Calculated properties

| Crystal | Symmetry | Case | Method | Calculated smallest direct gap [eV] | lab value |
|---|---|---|---|---|---|
| rhombohedral S2SnZn | R3m, #160 | (0001)-plane biaxial strain: -2.4% | HSE06@PBE | 1.978 | - |
| silicon-XII | - | (0001)-plane biaxial strain: +2%, cell clamped out of plane | HSE03 | 1.360 | unstrained Si (Fd-3m): smallest direct gap = 3.4 eV (298 K, at Γ) |
| YGaN2 | P-4m2 | at 2.5 GPa | HSE06 | 2.871 | - |
| trigonal silica | P3121, #152 | - | HSE06+D4 | 8.126 | SiO2 (P42/mnm): optical gap = 8.75 eV (single crystal, 290 K, optical absorption threshold) |